SrMnF6 (BaGeF6 type, R-3m, hexagonal axes, Z = 3, powder, X-ray diffraction) was studied experimentally, and its conventional cell volume equals 289 Å³. As measured, Na2Mg2P3NO9 (P213, Z = 4, 300 K, diffraction) is found to have a conventional cell volume of 790 Å³. As measured, RhPb2 (I4/mcm, 12 atoms per cell, diffraction) is found to have a conventional cell volume of 260 Å³. GdMo6Se8 (rhombohedral, R-3, 45 atoms per cell, hexagonal axes) was studied experimentally, and its conventional cell volume equals 916 Å³.